- cubic CaCeReH6 (space group F-43m): r2SCAN meta-GGA magnitude of the Ce spin magnetic moment with spin-orbit coupling 0.95 μB, net spin moment with SOC 0.99 μB per formula unit
- AlGeO3 (space group P-31m): r2SCAN meta-GGA electron effective mass 0.45 m0
- wurtzite GaN (space group P63mc), Cd on Ga's site next to P on N's site: HSE06 hybrid DFT (remark: Cd_Ga–P_N can rearrange into a lower defect) μ_spin(q = 0) 1 μB, μ_spin(q = -1) 0 μB
- cubic MnRuRhAl (space group F-43m): r2SCAN meta-GGA formation energy -0.66 eV per atom
- K4Y3USe8 (space group R-3m): r2SCAN+rVV10 magnitude of the U spin magnetic moment with spin-orbit coupling 2.54 μB, net spin moment with SOC 2.88 μB per formula unit
- rhombohedral Ta7Ag6 (space group R-3m): MACE-MPA-0 (machine-learned potential) volume 17.7 A^3/atom
- monoclinic Fr2MnVS4 (space group C2/c): r2SCAN+rVV10 Mn 3d electron count per atom (filled states) 5.4, DOS-weighted average of E − E_VBM over occupied Mn 3d states -2.86 eV, V 3d electron count per atom (filled states) 3.8, DOS-weighted average of E − E_VBM over occupied V 3d states -2.85 eV, S 3p electron count per atom (filled states) 4.9, DOS-weighted average of E − E_VBM over occupied S 3p states -3.05 eV
- YSc2Ni (space group Immm): r2SCAN meta-GGA Y 4d contribution to N(EF) in states per eV per Y atom 0.91, Sc 3d contribution to N(EF) in states per eV per Sc atom 1.14, Ni 3d contribution to N(EF) in states per eV per Ni atom 0.41
- tetragonal HoCu4Al8 (space group I4/mmm): r2SCAN meta-GGA Im ε_inter at ħω = 0.5 eV 78, Im ε_inter at ħω = 0.75 eV 77, Im ε_inter at ħω = 1 eV 53, Im ε_inter at ħω = 1.25 eV 50, Im ε_inter at ħω = 1.5 eV 40, Im ε_inter at ħω = 2 eV 33
- zinc-blende BeTe(110) on trigonal CaMg2N2(10-11): r2SCAN+rVV10 ideal work of separation (W_sep) 0.54 J/m^2, minimum interfacial distance 1.55 Å, interface dipole (ID) 1.10 eV
- monoclinic MnRh3Sb4 (space group Pm): r2SCAN+rVV10 volume 19.9 A^3/atom
- hexagonal LaPdSi (space group P-6m2): r2SCAN meta-GGA calculated band gap 0.00 eV
- monoclinic HfMo3N4 (space group C2/m): r2SCAN meta-GGA density of states within about 0.2 eV of the Fermi energy 0.327 states/eV per atom
- YBO2Te (space group Cmc21): r2SCAN meta-GGA principal EFG component Vzz at the Te site 6.48 ×10²¹ V/m², tellurium electric field gradient (EFG) asymmetry parameter 0.09
- monoclinic SrIrO3 (space group C2/c): HSE06 hybrid DFT calculated band gap 0.00 eV [experiment: SrIrO3 (Pnma): band gap = 0 eV (a metal, no gap)]
- hexagonal Rb6BiSb (space group P-6m2): r2SCAN+rVV10 electron DOS mass mde 0.13 m0, effective density of states at the conduction band edge at room temperature 1.2e+18 cm^-3, energy offset of the second conduction band from the first 2.04 eV, effective mass of a hole (m*h) 2.8 m0, m*_DOS,h 6.5 m0, 300 K effective density of valence-band states NV 4.1e+20 cm^-3